RuZnLaSrO₆ (Pc, No. 7) by r2SCAN and HSE06 → maximum thickness-shear electromechanical coupling coefficient k² 0.3 %, largest effective e_31 of a substrate-clamped film 0.26 C m⁻², max. energy harvesting FoM 0.32 GPa
BaCoTeO6 (P312) by r2SCAN+U+rVV10 → max. atomic moment 0.95 Bohr magnetons, μ_0M 0.00 T, FM stabilisation energy against the most favourable competing order -1 meV per magnetic atom
Al₃Rh₂La₂ (C2/m, No. 12) by DFT-r2SCAN → Drude plasma frequency 3.64 eV, rms electron group velocity at E_F 4.25 ×10⁵ m/s, resistivity–mean free path product (ρλ) 17.4 ×10⁻¹⁶ Ω m², ħω_p,min 2.88 eV, Drude plasma energy (maximum over directions) 4.47 eV, ρλ product along the best axis 12.1 ×10⁻¹⁶ Ω m²
δ-TaN (Fm-3m) by PBE+D3 → length of lattice vector a 4.385 angstrom; vs experiment: a = 4.33 Å (powder)
2D heterostructure BiTeI/Mo₀.₇₅W₀.₂₅Se₂ by r2SCAN+rVV10 → interlayer binding energy 13.3 meV Å⁻², interface spacing 3.63 angstrom, interface dipole (ID) -0.0219 eV
La₂CaTe₄ (P2/m, No. 10), at T = 600 K by r2SCAN+rVV10 → phonon thermal conductivity in the a direction inside one 100 nm grain 0.74 W/(m K), intragranular κ_lat along the b axis (grain size 100 nm) 1.2 W/(m K), c-axis lattice thermal conductivity of a single 100 nm grain 0.93 W/(m K)
cubic GaP(110) grown on monoclinic Y₂Si₂O₇(110) by r2SCAN+rVV10 → work of separation (WoS) 0.614 J/m2, closest atomic contact across the interface 2.05 angstrom, dipole-induced potential shift at the interface 0.941 eV
Cr₅MgSe₈ (F-43m, No. 216), at T = 600 K by DFT-r2SCAN → median mean free path (MFP) of heat-conducting phonons 21 nm, thermal-conductivity-weighted median phonon group velocity 2.3 km/s, median phonon lifetime (heat-carrying modes) 7.9 ps